Zr2TiO6 in P42/mnm, No. 136 was studied in r2SCAN, where its total (electronic + ionic) dielectric constant equals 78.3.

Within r2SCAN and r2SCAN+rVV10, Hg3ZrSe2Cl6 in P21/c, No. 14 is found to have a total (electronic + ionic) dielectric constant of 12.6.

BaZrN2 in P4/nmm, No. 129 was studied in r2SCAN, where its total (electronic + ionic) dielectric constant equals 30.0.

Within r2SCAN, α-ZnP2 in P43212 is found to have a total (electronic + ionic) dielectric constant of 9.9. In the lab, ZnP2 (P21/c) shows a static permittivity of 9.3 (along c).